At the r²SCAN level, Ba6Mg2In (space group Fmmm, No. 69) shows a lattice constant a of 6.177 Å, a lattice constant b of 15.54 Å, a lattice constant c of 18.56 Å, a density of 3.680 g/cm³, a mean distance to the nearest neighbour of 3.668 Å and a shortest distance between two atoms of 3.653 Å.
According to vdW-DF3-opt2, Ca10Ge16B6O51 (space group Pba2) has a lattice constant a of 15.147 Å, a lattice constant b of 26.424 Å and a lattice constant c of 4.737 Å.
At the r²SCAN level, Cd2Pb3Sn3S8 (space group Pmm2, No. 25) shows a lattice constant a of 4.086 Å, a lattice constant b of 11.61 Å, a lattice constant c of 8.226 Å, a density of 6.207 g/cm³, a mean distance to the nearest neighbour of 2.815 Å and a shortest distance from Sn to its first shell of neighbours of 2.791 Å.
At the r²SCAN level, Ag3HfF7 (space group Cm) (-2.4% uniaxial strain along [100]) shows a lattice constant a of 7.530 Å, a lattice constant b of 7.665 Å, a lattice constant c of 6.186 Å, a density of 6.732 g/cm³, a mean distance to the nearest neighbour of 2.125 Å and a shortest distance from Ag to its first shell of neighbours of 2.260 Å.
At the r²SCAN level, GaBNP (space group Pmc21, No. 26) (-3.6% uniaxial strain parallel to [100]) shows a lattice constant a of 3.115 Å, a lattice constant b of 5.727 Å, a lattice constant c of 5.170 Å, a density of 4.519 g/cm³, a mean distance to the nearest neighbour of 1.786 Å and a shortest distance from B to its first shell of neighbours of 1.606 Å.
At the r²SCAN level, P substituting for Ge (site 4 of 6) in SnGe3 (space group P-6m2) (1 in 36) shows a lattice constant a of 4.177 Å, a lattice constant c of 27.34 Å, a mean distance from the doped site to its 4 nearest neighbours of 2.602 Å and a change in volume per atom of -0.119 %.
According to r²SCAN, Au substituting for Zn (site 2 of 2) in MgZn3Te4 (space group Amm2) (1 in 12) has a lattice constant a of 4.385 Å, a lattice constant b of 8.704 Å, a lattice constant c of 12.54 Å, a mean distance from the doped site to its 4 nearest neighbours of 2.743 Å and a change in volume per atom of 0.217 %.
At the BLYP level, GdAl2 (space group Fd-3m) shows a lattice constant a of 8.016 Å. In experiments on it, a = 7.9 Å (powder).
According to rVV10, Sn2S3Te (space group P3m1) has a lattice constant a of 3.823 Å, a lattice constant c of 12.32 Å, a density of 4.910 g/cm³ and a mean distance to the nearest neighbour of 2.709 Å.
At the r²SCAN level, rocksalt SrO shows a lattice constant a of 5.169 Å, a density of 4.982 g/cm³, a mean distance to the nearest neighbour of 2.585 Å, a shortest distance from Sr to its first shell of neighbours of 2.585 Å and a longest distance from Sr to its first shell of neighbours of 2.585 Å. In the lab, SrO (Fm-3m) shows a = 5.16 Å (powder, X-ray diffraction) and a density of 5.1 g/cm³ (rock-salt).
At the r²SCAN level, RuPt2NiAl4 (space group Cmmm) (-1% biaxial strain in the (010) plane) shows a lattice constant a of 5.681 Å, a lattice constant b of 12.32 Å, a lattice constant c of 3.040 Å, a density of 10.27 g/cm³, a mean distance to the nearest neighbour of 2.547 Å and a shortest distance from Ru to its first shell of neighbours of 2.543 Å.
According to r²SCAN, ordered Sc0.375In0.375Ga0.25N (space group P2/m, No. 10) (-2.4% biaxial strain parallel to (010)) has a lattice constant a of 5.350 Å, a lattice constant b of 6.474 Å, a lattice constant c of 5.411 Å, a density of 6.885 g/cm³, a mean distance to the nearest neighbour of 2.182 Å and a shortest distance from Sc to its first shell of neighbours of 2.178 Å.
At the r²SCAN level, Nb3Pd2 (space group I4/mmm) (-3% biaxial strain in the (001) plane) shows a lattice constant a of 2.711 Å, a lattice constant c of 21.63 Å, a density of 10.27 g/cm³, a mean distance to the nearest neighbour of 2.711 Å, a shortest distance from Pd to its first shell of neighbours of 2.711 Å and a longest distance from Pd to its first shell of neighbours of 2.878 Å. When unstrained Nb0.6Pd0.4 (alloy, α-Mn type, I-43m) is measured, the density is 10.2 g/cm³.
According to r²SCAN, BaSr5O6 (space group C2/m) has a lattice constant a of 6.414 Å, a lattice constant b of 11.11 Å and a lattice constant c of 6.406 Å.
At the r²SCAN level, tin replacing silicon (site 4 of 5) in Ge2Si5C (space group Cm, No. 8) (1/30 substitution) shows a lattice constant a of 9.272 Å, a lattice constant b of 3.698 Å, a lattice constant c of 8.947 Å, a mean distance from the doped site to its 2 nearest neighbours of 2.353 Å and a change in volume per atom of 1.470 %.
At the r²SCAN level, Ge2Sn4SiC (space group Amm2, No. 38) (+1.6% uniaxial strain parallel to [100]) shows a lattice constant a of 4.191 Å, a lattice constant b of 8.245 Å, a lattice constant c of 11.72 Å, a density of 5.416 g/cm³, a mean distance to the nearest neighbour of 2.340 Å and a shortest distance from Ge to its first shell of neighbours of 2.069 Å.